Calculated properties

Sr2B5O10H (P2_1/c) by r²SCAN → volume 10.8 Å3/atom; vs experiment: volume 10.74 Å³/atom (293 K, diffraction)
Al4InN5 (R-3m), under an applied pressure of 4 GPa by r²SCAN → volume 9.0 Å3/atom
NiZrHfSi2 (C2/m) by r²SCAN → volume 15.7 Å3/atom
Sr4BaN2S2 (C2/m) by PBEsol+D3 → volume 24.9 Å3/atom
silver aluminum sulfide (P3m1), (11-20) biaxial strain, ε = +1.5% by LDA → volume 17.9 Å3/atom; vs experiment: unstrained AgAlS2 (P3m1): volume 18.14 Å³/atom (diffraction)
BiCuC2O6 (P2_1) by r²SCAN+rVV10 → volume 12.3 Å3/atom
Cu2As (Amm2), spin-restricted by r²SCAN+rVV10 → volume 14.4 Å3/atom; vs experiment: Cu2As (P4/nmm): volume 14.21 Å³/atom (diffraction)
Mo3S4Se2 (Cm), (001) biaxial strain, ε = -1.5% by GFN1-xTB (tight binding) (remark: doubtful: it relaxed to a cell whose proportions differ from the given one's by over 8%) → volume 18.1 Å3/atom
TlLi2PS4 (I-42m) by r²SCAN → volume 21.8 Å3/atom
ZnFrAs (P-6m2) by PBEsol → volume 30.6 Å3/atom
YTeI (Pmmn) by r²SCAN+rVV10 → volume 38.1 Å3/atom
InNb7Zr8C16 (P-1) by r²SCAN → volume 12.2 Å3/atom
RhIrBaO6 (P312), uniaxial [0001] strain of -0.5% by PBEsol → volume 14.6 Å3/atom
ZrSnO3 (P4mm), uniaxial [110] strain of +0.5% by MACE-MPA-0+D3(BJ) (machine-learned potential) → volume 14.9 Å3/atom
Y3Fe (Pnma) by r²SCAN → volume 27.4 Å3/atom
Al3FeZn2O8 (R-3m) by r²SCAN+U → volume 9.8 Å3/atom
AuHf4C2As (P-6m2) by r²SCAN → volume 16.0 Å3/atom
PbCsBO3 (P2_13) by r²SCAN → volume 21.5 Å3/atom
Fe4CoRh3 (Im-3m) by r²SCAN → volume 13.0 Å3/atom
SnAuCe (P6_3/mmc) by r²SCAN → volume 26.0 Å3/atom; vs experiment: SnAuCe (P63mc): volume 24.89 Å³/atom (diffraction)
In3Ir2NiMg3 (P-62m) by r²SCAN → volume 17.3 Å3/atom
ZrTi6Sn6 (P6/mmm) by r²SCAN → volume 20.4 Å3/atom
Bi2CdBa2 (Cmc2_1) by HSE06 → volume 40.2 Å3/atom
PdGaSb (F-43m) by r²SCAN → volume 20.4 Å3/atom